Task: estimate the r²SCAN result for IrAg<sub>2</sub>F<sub>6</sub> (C2/m) (remark: has imaginary modes; without LO-TO splitting).
Answer: highest-frequency Γ mode without LO–TO splitting 571 1/cm

Task: estimate the HSE06 result for RuSn2 (I4/mcm) (remark: without LO-TO splitting).
Answer: highest-frequency Γ mode without LO–TO splitting 239 1/cm

Task: estimate the PBEsol result for Sn<sub>2</sub>Ru<sub>2</sub>LaCa (P4mm) ((001) in-plane biaxial strain of +1.5%) (remark: without LO-TO splitting).
Answer: highest-frequency Γ mode without LO–TO splitting 209 1/cm

Q: What does r²SCAN+rVV10 give for Tl<sub>2</sub>SbF<sub>5</sub> (Cmcm) (remark: without LO-TO splitting)?
A: The highest-frequency Γ mode without LO–TO splitting is 517 1/cm.

Q: What does r²SCAN give for Cu<sub>3</sub>N (Pm-3m) (remark: without LO-TO splitting)?
A: The highest-frequency Γ mode without LO–TO splitting is 668 1/cm.
In the lab, Cu3N (cubic anti-ReO3, Pm-3m) shows a highest zone-centre phonon of 629.1 cm⁻¹ (film, FTIR reflectivity and transmissivity).

Q: What does PET-OMat-S (machine-learned potential) give for Ni<sub>3</sub>S (Cmcm) (+4.5% biaxial strain in (001), no Poisson relaxation) (remark: without LO-TO splitting)?
A: The highest-frequency Γ mode without LO–TO splitting is 354 1/cm.

Q: What does r²SCAN give for InGa<sub>5</sub>NPBi<sub>4</sub> (Pmm2) (remark: without LO-TO splitting)?
A: The highest-frequency Γ mode without LO–TO splitting is 571 1/cm.

Task: estimate the HSE06 result for TlLi<sub>3</sub> (Fm-3m) (pressurized to 4.5 GPa) (remark: without LO-TO splitting).
Answer: highest-frequency Γ mode without LO–TO splitting 400 1/cm

Q: What does r²SCAN+U give for La3MoO7 (Pmn21) (remark: has imaginary modes; without LO-TO splitting)?
A: The highest-frequency Γ mode without LO–TO splitting is 732 1/cm.

Task: estimate the r²SCAN result for perovskite ScGdO<sub>3</sub> (-3% strain applied along the [001] axis) (remark: without LO-TO splitting).
Answer: highest-frequency Γ mode without LO–TO splitting 672 1/cm
Experimentally, unstrained ScGdO3 (Pnma) has a highest zone-centre phonon of 669 cm⁻¹ (single crystal, polarized Raman scattering at room temperature).

Q: What does PET-OMat-S (machine-learned potential) give for RuRh<sub>2</sub>Ta (P4/mmm) (remark: without LO-TO splitting)?
A: The highest-frequency Γ mode without LO–TO splitting is 211 1/cm.

Task: estimate the HSEsol result for GaAs (remark: without LO-TO splitting).
Answer: highest-frequency Γ mode without LO–TO splitting 275 1/cm
When it is measured, the highest zone-centre phonon is 267.5 cm⁻¹ (zone-centre TO phonon).

Task: estimate the r²SCAN result for Pd<sub>2</sub>Ba (P6/mmm) (remark: without LO-TO splitting).
Answer: highest-frequency Γ mode without LO–TO splitting 203 1/cm

Q: What does PBEsol give for Cu<sub>2</sub>SrBaS<sub>2</sub>F<sub>2</sub> (P4mm) (applied [110]–[001] shear of +3.6%) (remark: without LO-TO splitting)?
A: The highest-frequency Γ mode without LO–TO splitting is 307 1/cm.

Task: estimate the PBEsol result for SnZrY (P4/nmm) (remark: without LO-TO splitting).
Answer: highest-frequency Γ mode without LO–TO splitting 209 1/cm

Task: estimate the PBEsol result for CuCaP (P6<sub>3</sub>/mmc) (remark: without LO-TO splitting).
Answer: highest-frequency Γ mode without LO–TO splitting 311 1/cm

Q: What does LDA give for Sn<sub>3</sub>Cu<sub>2</sub>La (P6/mmm) (in the LaCu<sub>2</sub>Ga<sub>3</sub> lattice) (remark: without LO-TO splitting)?
A: The highest-frequency Γ mode without LO–TO splitting is 341 1/cm.

Task: estimate the r²SCAN+rVV10 result for CdS (P6<sub>3</sub>mc) (remark: without LO-TO splitting).
Answer: highest-frequency Γ mode without LO–TO splitting 301 1/cm
Measurements on CdS (F-43m) find a highest zone-centre phonon of 246 cm⁻¹ (film, 4.1 nm, 100 K, in situ resonant Raman).

Task: estimate the r²SCAN result for IrTi<sub>3</sub>Sr<sub>4</sub>O<sub>12</sub> (P4/m) (remark: without LO-TO splitting).
Answer: highest-frequency Γ mode without LO–TO splitting 825 1/cm

Q: What does MACE-MPA-0 (machine-learned potential) give for Ta<sub>6</sub>O (C2/m) (pressurized to 15 GPa) (remark: without LO-TO splitting)?
A: The highest-frequency Γ mode without LO–TO splitting is 579 1/cm.

Task: estimate the r²SCAN result for Au2AgNiIn2 (P-4m2) (remark: without LO-TO splitting).
Answer: highest-frequency Γ mode without LO–TO splitting 172 1/cm

Task: estimate the MACE-MPA-0 (machine-learned potential) result for LiRh<sub>2</sub>Zr (P4/mmm) (applied [110]–[001] shear of +1.2%) (remark: without LO-TO splitting).
Answer: highest-frequency Γ mode without LO–TO splitting 414 1/cm

Task: estimate the rVV10 result for monoclinic As<sub>2</sub>Se<sub>3</sub> (P2<sub>1</sub>/c) (remark: without LO-TO splitting).
Answer: highest-frequency Γ mode without LO–TO splitting 256 1/cm

Task: estimate the HSE06 result for Mg2CdZnO4 (I-42m) (remark: without LO-TO splitting).
Answer: highest-frequency Γ mode without LO–TO splitting 535 1/cm

Task: estimate the r²SCAN result for LiLuF4 (P-42c) (remark: without LO-TO splitting).
Answer: highest-frequency Γ mode without LO–TO splitting 509 1/cm

Task: estimate the PBEsol result for AlIn<sub>4</sub>AsSb<sub>4</sub> (R3m) (remark: without LO-TO splitting).
Answer: highest-frequency Γ mode without LO–TO splitting 297 1/cm

Q: What does r²SCAN+rVV10 give for ZrTe3 (P21/m) (remark: without LO-TO splitting)?
A: The highest-frequency Γ mode without LO–TO splitting is 213 1/cm.
In experiments on ZrTe3 (P21/m), the highest zone-centre phonon is 216 cm⁻¹ (Ag diatomic Te-Te stretch, Raman).

Task: estimate the PET-OMat-S (machine-learned potential) result for AlRh<sub>7</sub> (Fm-3m) (remark: without LO-TO splitting).
Answer: highest-frequency Γ mode without LO–TO splitting 273 1/cm

Task: estimate the r²SCAN result for trigonal BaSi2 (P-3m1) (+1.8% shear strain between [0001] and [1-100]) (remark: without LO-TO splitting).
Answer: highest-frequency Γ mode without LO–TO splitting 405 1/cm
Measurements on BaSi2 (orthorhombic, Pnma) find a highest zone-centre phonon of 486 cm⁻¹ (film, Raman microscopy).

Task: estimate the HISS result for NiTa (P4/nmm) ((001) in-plane biaxial strain of +1.5%) (remark: without LO-TO splitting).
Answer: highest-frequency Γ mode without LO–TO splitting 236 1/cm

Task: estimate the r²SCAN+U result for TaCrCa<sub>2</sub>O<sub>6</sub> (P2<sub>1</sub>/c) (remark: without LO-TO splitting).
Answer: highest-frequency Γ mode without LO–TO splitting 829 1/cm

Task: estimate the PBEsol result for Ir<sub>2</sub>MoTi<sub>3</sub> (Cmmm) (remark: without LO-TO splitting).
Answer: highest-frequency Γ mode without LO–TO splitting 296 1/cm